DFT results

Compound	Symmetry	Functional	Bulk modulus [GPa]	expt.
YVSe2S2	P-1	r²SCAN+rVV10	21	-
Sc4Mg3Ni	P4/mmm	r2SCAN meta-GGA	59	-
AgCuAl2O4	P-6m2	MACE-MPA-0 (machine-learned potential)	164	-
SrSn3	R-3m	r2SCAN meta-GGA	28	-
vaesite (nickel disulfide)	-	r2SCAN meta-GGA	94	bulk modulus 109 GPa (vaesite, isothermal, linear P-V fit to 4 GPa, static compression)
Ba2CoF6	Cmce	r²SCAN+U	67	-
DyRu3B2	P6/mmm	r2SCAN meta-GGA	239	-
Ca2TiNbO6	P21/c	r2SCAN meta-GGA	182	-
Zr4Rh	I4/m	r2SCAN meta-GGA	113	-
Zr2Cu2GeSiAs2	P-4m2	r2SCAN meta-GGA	129	-
InSbS2	C2/m	PET-OMat-S (machine-learned potential)	32	-
Ta4InGeC2	P-6m2	r2SCAN meta-GGA	202	-
Ta3W2	C2/m	PET-OMat-S (machine-learned potential)	223	Ta0.6W0.4 (alloy, Im-3m): bulk modulus 237.9 GPa (298 K, ultrasonic pulse superposition)
PbCdSnTe3	P3m1	PET-OMat-S (machine-learned potential)	36	-
YRh2GaSi	P4/nmm	r2SCAN meta-GGA	156	-
CoGeTe	P21/c	r²SCAN+rVV10	115	-
La4SiTe2S	P2/m	r²SCAN+rVV10	65	-
BaAg2GeTeSe3	P1	r²SCAN+rVV10	35	-
BaAu2SnTe4	I222	r²SCAN+rVV10	26	-
tungsten hexaazide	P-3	r²SCAN+rVV10	12	-
Ba3Bi4	Fdd2	r²SCAN+rVV10	28	-
Cd3SbI3	Pm-3m	GGA-PBEsol	41	-
Ni9GaB8	Cmcm	r2SCAN meta-GGA	251	-
Mg8CrPd40Sb7	I4/mmm	r2SCAN meta-GGA	138	-